Simulation summary

## BeWO4 in F-43m
GGA-PBEsol results
shear modulus (Hill average): 28.18 GPa
Young's modulus (Hill average): 76.26 GPa
Poisson's ratio (Hill average): 0.353
longitudinal speed of sound in a polycrystal: 5.917 km/s
transverse speed of sound in a polycrystal: 2.819 km/s

## hexagonal CeOF2 in P63/mmc
r2SCAN+rVV10 results
density: 6.77 g/cm³
cohesive energy: 6.17 eV/atom

## NaCl-type strontium telluride, -3% uniaxial strain along [001], other dimensions held
GGA-PBEsol results
mean distance to the nearest neighbour: 3.208 Å
shortest distance from Sr to its first shell of neighbours: 3.208 Å
longest distance from Sr to its first shell of neighbours: 3.307 Å

## orthorhombic NaPrMn2O6 in Pmn21
r²SCAN results
remark: 4f moments left out
largest atomic moment: 2.39 μB
magnetisation: 0.00 T
lead of parallel spins over the best other order: -55 meV per magnetic atom

## orthorhombic LiMnRhO4 in Imma
r2SCAN+U+rVV10 results
density: 5.33 g/cm³
energy above competing phases: -16 meV/atom

## hexagonal yttrium disilicide (YSi2) in P6/mmm
GGA-PBE results
volume: 19.2 Å³/atom
expt.: volume = 17.71 Å³/atom (diffraction)

## trigonal TaVC2 in P3m1, on the lattice of TaSiC2
MS2 results
density of states within about 0.2 eV of the Fermi level: 0.676 states/eV per atom
mean Fermi velocity: 3.578 10⁵ m/s

## CsCl-type MgPd, +2% biaxial strain in the (001) plane
EAM (force field) results
energy relative to the unstrained cell: -0.867 meV/atom
mean in-plane stress, positive in tension: -0.282 GPa

## cubic ZrMo in Pm-3m, on the lattice of TiMo
GGA-PBEsol results
phonon-limited resistivity at 300 K: 14.0 μΩ cm

## hexagonal MoHf2C3 in P63mc
PET-OMat-S (machine-learned potential) results
formation energy: -0.14 eV/atom

## orthorhombic lead(II) sulfide (PbS) in Pnma
r2SCAN, of the electrons alone, at long wavelengths results
birefringence: 0.405
refractive index: 3.399
expt.: PbS (Fm-3m): refractive index = 4.24 (at 1900 nm)

## Tl2BaI4 in I4/mmm
r²SCAN results
electronic permittivity: 5.35